First-principles data

According to PET-OMat-S (machine-learned potential), Ti<sub>2</sub>TaAl<sub>9</sub> (Fmmm) has a lowest optical-branch frequency at the BZ center (negative for an imaginary mode) of 103.6 cm⁻¹. At the r2SCAN level, KGd(CO<sub>3</sub>)F<sub>2</sub> (Fddd) shows a Gd quadrupolar coupling magnitude of 311 MHz, a highest-frequency Gd NQR line of 177 MHz, a carbon electric field gradient (V<sub>zz</sub>) of 3.10 ×10²¹ V/m², an EFG asymmetry parameter η at the C site of 0.09, a fluorine electric field gradient (V<sub>zz</sub>) of 2.07 ×10²¹ V/m² and an EFG asymmetry parameter η at the F site of 0.44. According to r2SCAN, Ni15Al4Sn (P4/mmm) has a number of 5p electrons per tin atom in filled states of 2.9 and a tin 5p band centre (filled states only, Fermi level at zero) of -4.72 eV. According to r2SCAN+rVV10, ZrVSbO7 (P21/m) has a ρ of 4.29 g/cm3, an E<sub>compound</sub> − E<sub>competing</sub> phases of -16 meV per atom and a cohesive energy of 5.93 eV/atom. At the r2SCAN level, BaGe<sub>2</sub>As<sub>2</sub> (P4<sub>2</sub>mc) (+4.5% shear strain between [001] and [100]) shows a computed E<sub>g</sub>^dir of 0.647 eV. According to r2SCAN shifted to the HSE06 gap, ZnRh2O4 (Fd-3m) has a n<sub>∞</sub> of 2.46, a high-frequency dielectric constant of 6.04, a n(589 nm) of 2.61, a V-number of 11, a photon energy hν at the 1 per micron onset of direct absorption of 3.06 eV and a computed onset energy in excess of the band gap E<sub>g</sub> of 0.16 eV. According to HSE06+D3(BJ), TiReS3Se (P3m1) has a total magnetic moment per atom of 0.2 Bohr magnetons per atom. According to r2SCAN+rVV10, C<sub>11</sub>H<sub>15</sub>BF<sub>2</sub> (P-1) has an E_above_hull of 67 meV per atom, a cohesive energy of 4.79 eV/atom and a ρ of 1.38 g/cm3. Measurements on ScTe (P63/mmc) find a volume of 24.71 Å³/atom (293 K, diffraction). Measurements on ScTe (hexagonal, P63/mmc) find a density of 5.65 g/cm³ (298 K). According to r2SCAN, ScTe (P63/mmc) has a ZPE-induced relative change in equilibrium volume of 0.48 % of volume, a V(300 K) of 25.74 A^3/atom, a crystal density (300 K) of 5.57 g/cm3, a bulk modulus K<sub>0</sub> in the static approximation of 67 GPa, a K(T = 0 K) of 66 GPa and a K(T = 300 K) of 64 GPa. According to r2SCAN, SrIn<sub>5</sub> (P6/mmm) has an unscreened intraband plasma energy of 5.74 eV, a lowest principal unscreened plasma frequency of 4.27 eV, a lowest plasmon energy of 10.94 eV, a localised surface plasmon Q factor (−ε<sub>1</sub>/ε<sub>2</sub>) for 633 nm light of 1.4, a percentage of solar radiation absorbed by an opaque slab of 20 % and a visible light transmittance of a 10 nm film of 19 %. According to r2SCAN, OsSbTe (P2<sub>1</sub>/c) (at 600 K) has a κ<sub>lat</sub> of 10 W/mK, a lattice thermal conductivity without isotope scattering of 10 W/mK, a lattice contribution to the thermal conductivity with 100 nm grains of 6.5 W/mK, a phonon thermal diffusivity of 5.5 mm²/s, an isochoric heat capacity per unit volume of 1.82 MJ/(m³ K) and a heat-capacity-weighted anharmonic linewidth (% of frequency) of 0.43. At the r2SCAN+rVV10 level, Y<sub>4</sub>Bi<sub>2</sub>AsSe (P2/m) shows an average Bader charge of Y of 1.73 e, an average Bader charge of Bi of -1.70 e, an average Bader charge of As of -1.95 e and an average Bader charge of Se of -1.56 e. According to r2SCAN, Li<sub>7</sub>Sn<sub>2</sub> (Cmmm) has a 5s-projected local density of states at the Fermi level per eV per tin atom of 0.013 and a 5p-projected local density of states at the Fermi level per eV per tin atom of 0.32. According to r2SCAN, CuAu4Al3 (I4/mmm) has a density of states at the Fermi level with spin-orbit coupling of 0.21 per eV per atom. According to r2SCAN, ZnBeSi<sub>2</sub>N<sub>4</sub> (I-4) has a shear modulus of 151 GPa, a Young's modulus E of 370 GPa, a Poisson ratio of 0.23, a ρ of 4.18 g/cm3, a bulk modulus of 224 GPa and a universal anisotropy index A^U of 0.69. At the r2SCAN+SOC level, Rh<sub>2</sub>TeO<sub>6</sub> (P4<sub>2</sub>/mnm) (remark: The undoped crystal's own electrons and holes change the coefficient by 10 μV/K or more up to 10²⁰ per cm³ at 300 K, up to 10²¹ at 600 K and up to 10²¹ at 900 K, and the second set's often at heavier doping and lower temperature too. Those values, of which some even have their sign reversed, hang on the gap, and on giving electrons and holes the same relaxation time. r2SCAN usually makes a gap too narrow. HSE06 gives these bands a gap of 1.50 eV) shows a thermoelectric power of the undoped crystal at room temperature of -192 μV/K, a thermoelectric power of the undoped crystal at 600 K of -156 μV/K and a thermoelectric power of the undoped crystal at 900 K of -142 μV/K.